Reported measurements

compound & method & unit-cell volume \\
\hline
LuGeIr (Pnma, 12 atoms per cell, diffraction) & experiment & 211.8 Å³, or 17.65 Å³ per atom \\